Calculations on Cu4SnP10 (R3m) with PBE yield a calculated largest gap near EF of 0.359 eV and a calculated energy of the lowest unoccupied state relative to the highest occupied state of 0.359 eV. With PBE, we obtain for CsRhAgAs (P4/nmm) a mean atomic volume of 28.0 Å^3/atom. Calculations on FeCrS3 (C2/m) with r²SCAN yield a maximum magnetic moment on an individual atom of 3.35 μB and a saturation magnetization of 0.00 T. With r2SCAN+rVV10, we obtain for LaOs2GeSi (I4mm) a calculated bandgap energy of 0.00 eV. Calculations on GaAlSe3 (Cc) with PBE yield a mean atomic volume of 26.2 Å^3/atom. With GFN1-xTB (tight binding), we obtain for zinc-blende SiC (ε_biax = +1% in the (110) plane) a mean atomic volume of 11.4 Å^3/atom. Experimentally, unstrained SiC (F-43m) has a volume of 10.35 Å³/atom (diffraction). Calculations on the (001) face of La2Pt2InSnGe2 (Immm) with BEEF-vdW, on RPBE's structures yield a H adsorption energy (BEEF-vdW) of -0.12 eV. Calculations on YTl6H (P4/nmm) with r2SCAN+rVV10, from the Fermi surface yield an average unscreened plasma frequency of 4.74 eV. Calculations on CaSi2P2F2 (P3m1) with r2SCAN+rVV10 yield a calculated bandgap energy of 1.36 eV. Calculations on the (010) face of ordered CdSe0.4Te0.6 (Cm) (4.6 Å slab) with HSE06 yield a calculated bandgap energy of 2.70 eV. Experiment gives bulk CdSe0.4Te0.6 (alloy) a band gap of 1.32 eV (minimum of gap versus composition). Calculations on L12 LiAu3 with PBEsol yield a K0 of 131 GPa. Calculations on LiCu2Ge (Fm-3m) with PBEsol yield a DOS near EF (about ±0.2 eV) of 0.230 states/eV per atom, a ⟨vF⟩ of 10.84 10⁵ m/s, a polycrystalline shear modulus in the Voigt-Reuss-Hill approximation of 45.93 GPa, an E_Hill of 120.1 GPa, an elastic stiffness constant C11 of 125.5 GPa and an elastic stiffness constant C12 of 93.48 GPa. With HSE06, we obtain for Rb6Na2Sb2S9 (P-3m1) a calculated Eg^dir of 2.03 eV. Calculations on ε-TaN (P-62m) (+3% shear, axes [11-20] and [1-100]) with PBEsol yield an EPC constant λ of 0.115 and an electron mean free path (EMFP) at room temperature of 32.74 nm. With r²SCAN, we obtain for Li3Be2In2F13 (P312) an E_form of -3.08 eV per atom. Calculations on Ag (Fm-3m) with PBEsol yield a frequency of the highest optical mode at Γ in the computed cell of 174.6 cm⁻¹, a Poisson's ratio (Hill) of 0.364, a vL (polycrystal) of 3.914 km/s, a polycrystalline shear wave velocity of 1.810 km/s and a Debye temperature (elastic) of 237.7 K. In the lab, it shows a Poisson's ratio of 0.38 (fcc), a longitudinal speed of sound of 3.7 km/s, a transverse speed of sound of 1.6 km/s (isotropic) and a Debye temperature of 225 K (bulk).